Simulation summary

r2SCAN+rVV10 predicts that tetragonal Se₅SnSr₄ [#79] (T = 300 K) has a lattice thermal conductivity along the a axis within a single 100 nm grain of 2.2 W m⁻¹ K⁻¹, a lattice thermal conductivity along the b axis within a single 100 nm grain of 2.2 W m⁻¹ K⁻¹ and a phonon thermal conductivity in the c direction inside one 100 nm grain of 2.3 W m⁻¹ K⁻¹. r2SCAN with HSE06 band edges predicts that F vacancy in Na3ScF6 [P21/c] (site 4e at 0.15 0.18 0.45) has a (0/+) thermodynamic transition level above the valence band edge of 7.36 eV, a (0/+) thermodynamic transition level below the conduction band edge of 1.97 eV, a (−/0) thermodynamic transition level above the valence band edge of 8.33 eV and a (−/0) thermodynamic transition level below the conduction band edge of 1.00 eV. LDA gives tetragonal BaBiFSr [#129] a Debye temperature from elastic constants of 165.1 K. r2SCAN gives tetragonal Ge₂LaNiPd [#119] a Pd 4d orbital occupancy per atom of 9.2, a band center ε_4d − E_F of occupied Pd states of -3.65 eV, a Ge 4s orbital occupancy per atom of 1.4, a band center ε_4s − E_F of occupied Ge states of -8.96 eV, a Ge 4p orbital occupancy per atom of 2.9 and a band center ε_4p − E_F of occupied Ge states of -3.13 eV. r2SCAN gives KBiTe2 [R3m] (at 3 GPa) a softest optical mode frequency at q = 0 (negative if unstable) of 71.07 1/cm, a one-third of the trace of the high-frequency dielectric tensor of 10.35 and a n_∞ (orientational average) of 3.218. r2SCAN+rVV10 predicts that KAg2SbBr6 [R3] has an atomic volume of 30.9 Å³/atom. MACE-MPA-0 (machine-learned potential) predicts that hexagonal Al₂BaO₄ [#182] has an atomic volume of 15.5 Å³/atom. Experiment gives Al2BaO4 (P6322) a volume of 14.82 Å³/atom (diffraction). HSE06 predicts that Ca3Cd2Cu2As4 [P-3m1] (-1.5% biaxial strain in the (11-20) plane) has a calculated E_g (direct) of 0.983 eV, a strain energy E_s of 3.815 meV/atom and a direction-averaged in-plane stress σ_ip (positive for tension) of -1.911 GPa. r2SCAN with HSE06 band edges gives O vacancy in CoBO3 [R-3c] (in equilibrium with the phases into which the crystal would decompose) a defect formation energy at the valence band maximum (q = +2) of 1.58 eV, a defect formation energy at the valence band maximum (q = +1) of 1.94 eV, a defect formation energy at the valence band maximum (q = 0) of 4.29 eV and a defect formation energy at the valence band maximum (q = -1) of 6.67 eV. r2SCAN+rVV10 shifted to the HSE06 gap gives KCaBr3 [Cmcm] a n(0) of 1.74, an optical permittivity ε_opt of 3.04, a 589 nm refractive index of 1.77, an optical anisotropy Δn in the long-wavelength limit of 0.008, a birefringence at 589 nm of 0.009 and a V-number of 36. phonons at Γ and the response to a field (r2SCAN) gives tetragonal CdSSe₄Zn₄ [#82] (temperature: 600, bands: hse06, carriers: electrons, doping: 19) a zero-frequency dielectric constant ε(0) given to AMSET of 9.6 and an effective polar optical phonon energy ħω_po of 31 meV. r2SCAN gives tetragonal Pd₃Sb [#139] a plasma frequency ω_p of 3.27 eV, a Fermi-surface rms average of v_F of 5.09 ×10⁵ m/s, an interconnect figure of merit ρλ of 24.7 ×10⁻¹⁶ Ω m², a minimum unscreened plasma frequency of 3.20 eV, an ω_p,max of 3.40 eV and a ρλ product along the best axis of 23.7 ×10⁻¹⁶ Ω m². r2SCAN predicts that triclinic AlNaTe₂ [#2] has a total magnetic moment per atom of 0.00 μB/atom. r2SCAN gives orthorhombic In₂IrY₅ [#62] a density of states at the Fermi energy of 0.53 per eV per atom. r2SCAN+rVV10 predicts that ZrIr₃(100) on top of BaPd(010) has an interface separation energy of 2.40 J/m2, a shortest nearest-neighbour distance across the interface of 2.70 Å and a contact potential across the interface of 2.98 eV. r2SCAN gives MnS2 [Fd-3m] an ε_2 at 0.5 eV excluding the intraband (Drude) term of 1.5, an ε_2 at 0.75 eV excluding the intraband (Drude) term of 1.6, an ε_2 at 1 eV excluding the intraband (Drude) term of 4.7, an ε_2 at 1.25 eV excluding the intraband (Drude) term of 10, an ε_2 at 1.5 eV excluding the intraband (Drude) term of 20 and an ε_2 at 2 eV excluding the intraband (Drude) term of 16. r2SCAN gives Cs2Zn(SO4)2·6H2O [P21/c] a bulk modulus K of 27 GPa. r2SCAN gives tetragonal Cr₂MnRu [#99] an E_form of 0.01 eV atom⁻¹. r2SCAN+rVV10 predicts that rhombohedral BaSb₂Sn₄ [#166] has a hyperbolic window width of 0.00 eV and an average interband contribution to Im(ε) in the 800–2500 nm range of 35. PBEsol predicts that trigonal Ca₂F₆Sr [#162] (+1.6% (0001) biaxial strain) has an atomic volume of 16.7 Å³/atom. r2SCAN predicts that tetragonal GaScZr [#107] has an atomic volume of 20.5 Å³/atom. r2SCAN with spin–orbit coupling gives trigonal Ba₃S₂Te [#164] a ratio of a-axis electrical conductivity to relaxation time at 900 K without doping of 0.00033 ×10¹⁸ per Ω m s and an intrinsic c-axis conductivity normalised by the relaxation time τ at 900 K of 0.00024 ×10¹⁸ per Ω m s. r2SCAN gives tetragonal IrLaPRhSn [#129] a C_abs/V of a small sphere in water (400–700 nm) of 14 μm²/μm³ and a C_abs/V of a small sphere in water (700–1350 nm) of 5.3 μm²/μm³. r2SCAN gives a tetragonal NTa(110) slab [#109] (film thickness 9.2 Å) a γ_surf of 3.19 J/m2.